{"compound": "monoclinic perovskite bismuth manganite", "space_group": "C2/c", "method": "HSE06+D3", "theoretical min. direct gap [eV]": 2.04, "experiment": "band gap = 0.9 eV (monoclinic distorted perovskite, powder, soft X-ray emission and absorption)"}
{"compound": "LuNbOs2", "space_group": "P4/mmm", "method": "r²SCAN", "density of states at the Fermi energy [per eV per atom]": 0.18}
{"compound": "Cr5Te6", "space_group": "P-31c", "method": "HSE", "theoretical energy gap for one spin direction [eV]": 1.51}
{"compound": "Ir8Ni", "space_group": "I4/mmm", "system": "10 GPa", "method": "PBEsol+DMFT", "largest long-lived d-shell local moment in the paramagnetic state [μB]": 0.106, "largest equal-time local magnetic moment of any d shell [μB]": 1.066, "mass enhancement m*/m": 1.056}
{"compound": "AgMg2InSe4", "space_group": "I-42m", "system": "Ag vacancy", "method": "DD-RSH-CAM", "remark": "further charges may be stable", "transition level (-1/+1) above Ev [eV]": 0.63, "transition level (-1/+1) below Ec [eV]": 2.25}
{"compound": "c-indium oxide", "system": "Zr atom occupying an In lattice site next to a vacant O site", "method": "r²SCAN", "pair binding energy (Zr_{In}^• + Va_{O}^•• -> (Zr_{In}–Va_{O})^•••, energy cost of separating the pair) [eV]": -1.01, "pair binding energy (Zr_{In}^• + Va_{O}^• -> (Zr_{In}–Va_{O})^••, energy cost of separating the pair) [eV]": -0.80}
{"compound": "barium zincate", "space_group": "Cmcm", "system": "-1% isotropic strain within the (001) plane", "method": "GGA-PBEsol", "theoretical band gap Eg [eV]": 2.37}
{"compound": "Mg2GaO2(BO3)", "space_group": "Pbam", "method": "r²SCAN", "Ga 4s PDOS per atom integrated over occupied states": 0.5, "VBM-referenced center of mass of the occupied Ga 4s partial DOS [eV]": -5.30, "Ga 4p PDOS per atom integrated over occupied states": 0.8, "VBM-referenced center of mass of the occupied Ga 4p partial DOS [eV]": -3.35, "B 2p PDOS per atom integrated over occupied states": 1.0, "VBM-referenced center of mass of the occupied B 2p partial DOS [eV]": -4.42}
{"compound": "ScIn2", "space_group": "Cmmm", "system": "(131) slab", "method": "r²SCAN", "remark": "on (131), with the saddle 0.40 eV below the gas", "activation barrier Ea for dissociative adsorption of H2O(g) calculated with the r2SCAN functional [eV]": 0.00}
{"compound": "K3VSe4", "space_group": "I-42m", "system": "(114) slab", "method": "r2SCAN+rVV10", "surface formation energy [J/m²]": 0.09}
{"compound": "P63/mmc Ti(0001) on P-4m2 CdZnTe2(100) [zincblende (110)]", "method": "r2SCAN+rVV10", "remark": "this method failed a lab check: work of separation", "work of interfacial separation [J/m²]": 2.23}
{"compound": "Y4SeTe5", "space_group": "C2/m", "system": "using the Y4STe5 cell parameters", "method": "GGA-PBEsol", "elastic Debye temperature θD [K]": 200.7}
{"compound": "Ca2Pd6Sn", "space_group": "P-3", "system": "neutral O interstitial, 27-atom cell, from the pure elements", "method": "TM", "remark": "doubtful: it includes the strain energy of another functional's geometry", "defect formation energy [eV]": -1.58}
{"compound": "C4H12Co2N2O8P2", "space_group": "P-1", "method": "HSE", "largest magnitude of the magnetisation integrated over one Co-centred atomic sphere [μB]": 2.52}
{"compound": "KVOF3", "space_group": "Pnma", "method": "r2SCAN+U", "phonon cutoff frequency [cm⁻¹]": 1064, "highest longitudinal-optic mode frequency at the Brillouin zone centre [cm⁻¹]": 1064, "centroid of the phonon DOS [cm⁻¹]": 296, "Debye temperature from the mean phonon frequency [K]": 569, "largest frequency gap in the phonon band structure [cm⁻¹]": 360, "phonon zero-point energy EZP [meV per atom]": 55.1}
{"compound": "hexagonal Ba4Ta2O9(0001) covered by hexagonal Cr2AlC(0001)", "method": "r2SCAN+rVV10", "remark": "this method failed a lab check: work of separation", "work of interfacial separation [J/m²]": 0.27}